CuCoO2 (C2/m) by r2SCAN+U -> mean atomic volume 9.9 Å3/atom; vs experimental value: CuCoO2 (R-3m): volume 10.05 Å³/atom (diffraction)
ZrFe4Pd (F-43m) by r2SCAN meta-GGA -> mean atomic volume 13.9 Å3/atom
Sr3Zn3BiAs2H3 (R3), external pressure of 10 GPa by HSE06 hybrid DFT -> mean atomic volume 17.1 Å3/atom
PbHgSn2Se4 (Pmmm) by GGA-PBEsol -> mean atomic volume 25.9 Å3/atom
Ti2CoCu (Fm-3m) by r2SCAN meta-GGA -> mean atomic volume 13.9 Å3/atom
K3Sr2PaTe6 (C2/m) by r2SCAN+rVV10 -> mean atomic volume 37.9 Å3/atom
Na3NiCr2S6 (C2/m) by r2SCAN meta-GGA -> mean atomic volume 17.5 Å3/atom
YPd6P4 (P-6m2) by r2SCAN meta-GGA -> mean atomic volume 15.5 Å3/atom
Ba2IrPtSe6 (Fm-3m), external pressure of 4 GPa by GGA-PBEsol -> mean atomic volume 23.7 Å3/atom
Ag2Cu2O3 (I41/amd) by r2SCAN+rVV10 -> mean atomic volume 13.0 Å3/atom; vs experimental value: volume 13.22 Å³/atom (diffraction)
Fe7Co2Al3 (Immm), Immm atomic arrangement with 33% mixed pairs by PET-OMat-S (machine-learned potential) -> mean atomic volume 11.6 Å3/atom
K4Na2SbAs (P-6m2) by r2SCAN+rVV10 -> mean atomic volume 34.3 Å3/atom